Calculated properties

We ran r²SCAN on neutral In$_{\mathrm{Ti}}$ in AgIn$_3$Ti$_4$ [#139] (32-atom cell) and found that its density of states within about 0.4 eV of the Fermi energy is 0.909 states/eV per atom.
When NSnZr$_6$ [#148] is calculated with r²SCAN, the shortest Zr–N distance is 2.25 Å and the shortest Zr–Sn distance is 3.12 Å.
We ran r²SCAN on Zn$_{23}$Zr$_6$ [#225] and found that its unscreened plasma energy of the conduction electrons is 2.47 eV, its lowest volume plasmon energy E$_p$ is 14.37 eV, its total solar absorptance of an opaque surface is 41 %, its daylight transmittance of a 10 nm film is 17 % and its mean interband ε″ (800–2500 nm) is 42.
We ran r²SCAN+rVV10 on C$_9$H$_7$AgBF$_4$N$_7$ [#11] and found that its crystal density is 2.26 g/cc.
We ran r²SCAN on CaCu5-type Ir$_5$Nd and found that its spectral extent of optical hyperbolicity is 0.00 eV and its mean interband ε″ (800–2500 nm) is 68.
We ran GGA-PBEsol on BeZnTe2 [R3m] (+4.5% biaxial strain in the (0001) plane, other dimensions held) and found that its lowest optical phonon frequency at Γ (imaginary shown as negative) is 56.22 cm⁻¹.
When La2RhZnC [P4/mmm] is calculated with HSE, the elastic stiffness constant C$_{33}$ is 301.2 GPa, the elastic stiffness constant C$_{44}$ is 30.97 GPa, the VRH Poisson's ratio is 0.303, the polycrystalline P-wave velocity is 4.595 km/s, the polycrystalline shear wave velocity is 2.443 km/s and the elastic-constant Debye temperature T$_D$ is 289.3 K.
When AsBiCaMg$_2$ [#156] is calculated with r²SCAN+rVV10, the electron effective mass is 0.39 m_e.
We ran DFT-LDA on Co$_2$Pt$_7$ [#69] and found that its density of states within about 0.2 eV of the Fermi energy is 1.144 states/eV per atom, its degree of spin polarisation around E$_F$ is -34.16 % and its maximum local spin moment is 1.914 μ_B.
We ran r²SCAN on AlS$_{21}$Si$_3$Y$_9$ [#146] and found that its m*$_{DOS}$ (electrons) is 1.4 m_e, its effective density of states for electrons at room temperature is 4.1e+19 per cm³, its energy separation to the next conduction band is 0.13 eV, its effective hole mass is 6.3 m_e, its m$_h$* (DOS) is 4.9 m_e and its valence-band effective DOS at room temperature is 2.7e+20 per cm³.
When tetragonal molybdenum dioxide is calculated with r²SCAN, the crystal density is 6.204 g/cc, the average nearest-neighbor distance is 1.998 Å, the cell parameter a is 4.635 Å, the unit-cell parameter c is 3.189 Å and the mean Mo-site bond distance (CN = 6) is 2.029 Å. In the lab, MoO2 (P42/mnm) shows a = 4.847, c = 2.814 Å (diffraction). In the lab, MoO2 (rutile-type) shows a density of 6.47 g/cm³.
We ran r²SCAN on Ni3PdGe4 [Pm] and found that its elastic modulus c$_{46}$ is -6.2 GPa.
We ran r²SCAN with HSE06 band edges on Ni2Ge on SiGe(110) and found that its E$_c$ − E$_F$ at the interface is 0.56 eV and its E$_F$ − E$_v$ at the interface is 0.47 eV.
When AlAs$_3$Zn$_3$ [#119] is calculated with r²SCAN+rVV10, the atomic volume is 20.8 Å³/atom.
We ran r²SCANh on Cd$_2$GeP$_4$Sn [#82] and found that its static dielectric constant κ is 12.4.
When FeO$_{10}$Pa$_4$ [#87] is calculated with r²SCAN, the calculated E$_g$ is 0.00 eV.
When Pm-3m NbRh3(100) on I41/a BaMoO4(001) is calculated with r²SCAN+rVV10 with HSE06 band edges (remark: this method failed a lab check: a barrier's change between two metals on one substrate), the E$_c$ − E$_F$ at the interface is 1.15 eV and the E$_F$ − E$_v$ at the interface is 4.37 eV.
We ran HSE on CuLaNi$_4$ [#216] and found that its lowest optical phonon frequency at Γ (imaginary shown as negative) is 94.62 cm⁻¹.
We ran SevenNet-0 (machine-learned potential) on CuZnF5 [C2/m] and found that its lowest optical phonon frequency at Γ (imaginary shown as negative) is -30.33 cm⁻¹.
We ran GGA-PBEsol on MgNi$_3$Si$_2$ [#194] and found that its atomic volume is 12.2 Å³/atom.
When P-6m2 WC(10-10) on Fm-3m NdTe(100) is calculated with r²SCAN+rVV10, the interfacial work of separation is 2.49 J m-2, the minimum distance across the interface d$_{min}$ is 2.55 Å and the work function of the film minus that of the substrate is 2.41 eV.
When MgNi$_2$Y$_2$ [#127] is calculated with r²SCAN, the density of states at the Fermi level is 0.72 per eV per atom.
When ruthenium-99 Mössbauer spectra of Ba$_2$NiRuSi$_2$ [#115] is calculated with r²SCAN+rVV10, the Ru IS vs. Ru metal is -0.21 mm/s and the η of the EFG at Ru is 0.00.
We ran r²SCAN with HSE06 band edges on Sc$_{\mathrm{W}}$ in N$_3$ScW [#161] and found that its (+3/-3) level relative to the valence band maximum is 1.21 eV and its (+3/-3) level's depth below the conduction band minimum is 1.23 eV.
We ran r²SCAN+rVV10 with HSE06 band edges on Fm-3m MgO(100) on P63mc AlN(10-10) and found that its E$_v$(film) - E$_v$(substrate) is -1.10 eV and its E$_c$(film) - E$_c$(substrate) is -0.0528 eV. Experiment gives the interface of AlN with MgO a valence band offset of 0.2 eV (AlN's edge is the higher, film, XPS) and a conduction band offset of 1.5 eV (MgO's edge is the higher, film, XPS).
We ran HSE on Al$_{\mathrm{Mg}}$ in Cd$_3$MgO$_4$ [#215] and found that its (+1/0) level relative to the valence band maximum is 1.80 eV and its (+1/0) level's depth below the conduction band minimum is 0.03 eV.
We ran r²SCAN with spin–orbit coupling on free holes in Br$_3$NbSe [#13] (remark: The undoped crystal's own electrons and holes change the coefficient by 10 μV/K or more up to 10¹⁹ per cm³ at 900 K, and the second set's often at heavier doping and lower temperature too. Those values hang on the gap, and on giving electrons and holes the same relaxation time. r2SCAN usually makes a gap too narrow. HSE06 gives these bands a gap of 1.68 eV) and found that its S (600 K, doping 1e+18 cm⁻³) is 678 μV/K, its S (600 K, doping 1e+19 cm⁻³) is 482 μV/K, its S (600 K, doping 1e+20 cm⁻³) is 286 μV/K and its S (600 K, doping 1e+21 cm⁻³) is 103 μV/K.
When AgBr$_5$Rb$_4$ [#79] is calculated with r²SCAN+rVV10 shifted to the HSE06 gap, the direct optical absorption onset E$_{onset}$ at 1 μm⁻¹ is 4.66 eV, the calculated absorption edge offset above E$_g$ is 0.45 eV, the direct optical absorption onset E$_{onset}$ at 10 μm⁻¹ is 5.40 eV, the α$_{direct}$ at λ = 589 nm is 0.00 per μm and the photovoltaic efficiency limit of a 0.5 μm film from direct optical transitions is 0.0 %.
When Br$_6$CsNa$_2$Ti [#1] is calculated with r²SCAN+U+rVV10, the formation energy relative to the convex hull is 78 meV atom⁻¹ and the crystal density is 3.71 g/cc.
We ran r²SCAN+U on AgF$_3$Ni [#63] and found that its m*$_{DOS}$ (electrons) is 0.48 m_e, its effective density of states for electrons at room temperature is 8.5e+18 per cm³, its separation between the lowest conduction band and the next one of the same spin is 1.81 eV, its effective hole mass is 4.1 m_e, its m$_h$* (DOS) is 8.7 m_e and its valence-band effective DOS at room temperature is 6.4e+20 per cm³.
We ran r²SCAN+rVV10 on P4/nmm CaHI(001) on Fm-3m KCl(100) and found that its interfacial work of separation is 0.16 J m-2, its minimum distance across the interface d$_{min}$ is 3.65 Å and its dipole-induced potential shift at the interface is 0.21 eV.
We ran r²SCAN+U+rVV10 on TlFeCl3 [C2/m] and found that its formation energy relative to the convex hull is 77 meV atom⁻¹, its crystal density is 4.43 g/cc and its E$_{form}$ (SOC) is -1.115 eV/atom.